| crystal | space group | system | theory | remark | result | experiment |
|---|---|---|---|---|---|---|
| GaNbO$_{4}$ (gallium niobium oxide) | I4$_{1}$md | neutral Nb-on-Ga antisite, supercell size: 36 atoms | B1WC | - | theoretical width of the largest electronic gap close to E$_{F}$ 2.055 eV; theoretical occupied-unoccupied gap 1.263 eV | - |
| GaTe | C2/m | - | r2SCAN+rVV10 | - | intralayer electron effective mass 0.31 m_0; electron effective mass m$_{n}$* (density of states) 0.97 m_0; N$_{c}$ at 300 K 2.4e+19 cm⁻³; energy separation to the next conduction band 0.85 eV; valence-band hole effective mass 0.41 m_0; effective mass of holes within the layers 0.42 m_0 | GaTe (monoclinic, C2/m): hole mass 1.34 m_e |
| U-Ir-Al compound UIrAl | P$\bar{6}$2m | - | r2SCAN meta-GGA | - | EFG V$_{zz}$ (Al) -1.64 ×10²¹ V/m²; Al quadrupolar asymmetry parameter η$_{Q}$ 0.69; magnitude of e²qQ/h at the Al site 5.80 MHz; highest ν$_{NQR}$(Al) 1.62 MHz | - |
| C$_{48}$H$_{20}$I$_{4}$ | P$\bar{1}$ | - | rVV10 | - | incompressibility 12 GPa | - |
| AgScS$_{2}$ (silver scandium sulfide) | R$\bar{3}$m | - | r2SCAN meta-GGA | - | ρ 4.63 g/cm^3; energy relative to competing phases 29 meV atom⁻¹; E$_{coh}$ 4.60 eV atom⁻¹ | - |
| clinopyroxene MgGeO$_{3}$ | - | - | HSE06 hybrid DFT | - | mean atomic volume 11 Å^3/atom | volume 10.88 Å³/atom (293 K, diffraction) |
| ScCuSi (scandium copper silicide) | P$\bar{6}$2m | electrons in the conduction band | HSE06 with spin–orbit coupling | - | Seebeck coefficient at 900 K and a carrier concentration of 1e+18 cm⁻³ -14 μV K⁻¹; Seebeck coefficient at 900 K and a carrier concentration of 1e+19 cm⁻³ -14 μV K⁻¹; Seebeck coefficient at 900 K and a carrier concentration of 1e+20 cm⁻³ -15 μV K⁻¹; Seebeck coefficient at 900 K and a carrier concentration of 1e+21 cm⁻³ -12 μV K⁻¹ | - |
| Ca-Au-Sn compound Ca$_{2}$Au$_{6}$Sn$_{3}$ | P$\bar{6}$2m | - | r2SCAN meta-GGA | - | reflectivity at 450 nm 48 %; reflectivity at 550 nm 64 %; reflectivity at 633 nm 62 %; reflectivity at 650 nm 63 % | - |
| Mn0.75Sc0.25IrSi | Pnma | random alloy | r2SCAN meta-GGA | - | E$_{f}$ -0.8 eV atom⁻¹ | - |
| La$_{8}$SiSb$_{5}$ | I$\bar{4}$ | - | r2SCAN+rVV10 | - | incompressibility 59 GPa | - |
| Cu$_{1.5}$Ni$_{1.5}$Pt | Pm$\bar{3}$m | statistically disordered mixed crystal | r2SCAN meta-GGA | - | E$_{f}$ -0.1 eV atom⁻¹ | - |
| Ti-Ag compound TiAg$_{3}$ | P6$_{3}$/mmc | +2% (0001) biaxial strain | MACE-MPA-0 (machine-learned potential) | - | mean atomic volume 18 Å^3/atom | - |
| ScIn$_{2}$AlN$_{4}$ (scandium indium aluminum nitride) | R3m | - | mBEEF | doubtful | conduction-band effective mass 0.21 m_0 | - |
| distorted perovskite SrHfS$_{3}$ | - | F on the S site, 4c site (0.48, 0.25, 0.59), most favorable growth conditions for this defect | r2SCAN with HSE06 band edges | - | midgap formation energy -0.18 eV | - |
| Hf-Al compound HfAl$_{7}$ | Fm$\bar{3}$m | - | r2SCAN meta-GGA | - | density of states at the Fermi level 0.50 per eV per atom | - |
| In$_{2}$PSb(10$\bar{1}$0) | P$\bar{3}$m1 | 3.4 Å thick film | r2SCAN+D3(BJ) | - | theoretical band gap 0.0 eV | - |
| Pd$_{7}$P$_{3}$ (palladium phosphide) | R$\bar{3}$ | (11$\bar{2}$0) slab, terminated by 2 Pd, with P beneath | r2SCAN meta-GGA | - | surface energy per unit area 1.1 J/m^2 | - |
| Ta$_{4}$ZnC$_{3}$ (tantalum zinc carbide) | P6$_{3}$/mmc | - | r2SCAN meta-GGA | - | percentage of solar radiation absorbed by an opaque slab 43 %; daylight transmission at 10 nm thickness 16 %; width of the hyperbolic frequency range 0.00 eV; average interband dielectric loss factor ε″ over the 800–2500 nm band 38 | - |
| Li$_{2}$PbSnS$_{2}$Se$_{2}$ | C2 | - | r2SCAN meta-GGA | - | conduction-band effective mass 0.48 m_0 | - |
| Ba$_{2}$Pd$_{4}$InGe (barium palladium indium germanide) | P$\bar{3}$m1 | - | r2SCAN meta-GGA | - | CIELAB lightness 73; a* 1; CIE b* 1; CIELAB chroma 1 | - |
| Ta-Ni compound TaNi | Pmma | - | HSE06 hybrid DFT | - | density of states within about 0.4 eV of the Fermi energy 0.706 states/eV per atom | - |
| K2PrSmS4 | P2/m | - | r2SCAN+rVV10 | 4f levels left out | energy above the hull (EAH) 2 meV atom⁻¹; ρ 3.79 g/cm^3 | - |
| Sr-Au-In compound Sr$_{2}$AuIn$_{3}$ | Fmmm | - | r2SCAN meta-GGA | - | Sr-4d N(E$_{F}$) per eV per Sr atom 0.37; Au-5d N(E$_{F}$) per eV per Au atom 0.080; In-5s N(E$_{F}$) per eV per In atom 0.017; In-5p N(E$_{F}$) per eV per In atom 0.46 | - |
| Ag2CdSiTe2Se2 | C2 | Ag vacancy | HSE06 hybrid DFT | - | transition level ε(−/0) measured from the VBM 0.07 eV; transition level ε(−/0) measured down from the CBM 1.26 eV | - |
| KNaSO$_{4}$ | P3m1 | free holes | r2SCAN with spin–orbit coupling | The holes are so heavy that they may hop rather than move in bands, which the calculation assumes | Seebeck coefficient at 900 K and a carrier concentration of 1e+18 cm⁻³ 893 μV K⁻¹; Seebeck coefficient at 900 K and a carrier concentration of 1e+19 cm⁻³ 695 μV K⁻¹; Seebeck coefficient at 900 K and a carrier concentration of 1e+20 cm⁻³ 496 μV K⁻¹; Seebeck coefficient at 900 K and a carrier concentration of 1e+21 cm⁻³ 298 μV K⁻¹ | - |
| YIrH3 | Cmcm | - | r2SCAN meta-GGA | - | ħω_p 4.38 eV; √⟨v_F²⟩ 9.72 ×10⁵ m/s; resistivity–mean free path product (ρλ) 25.2 ×10⁻¹⁶ Ω m²; ħω_p,min 0.72 eV; largest principal plasma frequency 7.51 eV; best-axis ρλ 8.61 ×10⁻¹⁶ Ω m² | - |
| Ba$_{2}$Ir$_{2}$Sn$_{2}$B (barium iridium tin boride) | C2/m | - | r2SCAN meta-GGA | - | Ir–B nearest-neighbor distance 1.93 Å; Ir–Sn nearest-neighbor distance 2.65 Å; Ba–B nearest-neighbor distance 3.12 Å | - |
| Ru$_{4}$NiSi$_{5}$ (ruthenium nickel silicide) | C2/m | - | r2SCAN meta-GGA | - | mean atomic volume 12 Å^3/atom | - |
| BaTi4O3N3 | I4/mmm | compare: mixture | PBEsol against the same mixture relaxed again | - | PBEsol energy relative to the mixture of competing phases 67 meV atom⁻¹ | - |
| Ca-Y-Zn compound CaYZn$_{4}$ | Immm | neutral interstitial Y, supercell size: 24 atoms | DFT (PBEsol) | - | density of states within about 0.4 eV of the Fermi energy 0.647 states/eV per atom | - |
| Tl$_{3}$CaNi$_{2}$F$_{9}$ (thallium calcium nickel fluoride) | P$\bar{3}$m1 | - | r2SCAN+U | - | EFG V$_{zz}$ (Ca) -0.84 ×10²¹ V/m²; Ca quadrupolar asymmetry parameter η$_{Q}$ 0.00; magnitude of e²qQ/h at the Ca site 0.830 MHz; highest ν$_{NQR}$(Ca) 0.178 MHz; EFG V$_{zz}$ (Ni) 0.059 ×10²¹ V/m²; Ni quadrupolar asymmetry parameter η$_{Q}$ 0.00 | - |
| PtSe$_{2}$ (0001) on a CaIr$_{2}$P$_{2}$ (0001) substrate | - | - | r2SCAN+rVV10 | this method failed a lab check: work of separation | work of separation 1.20 J/m^2 | - |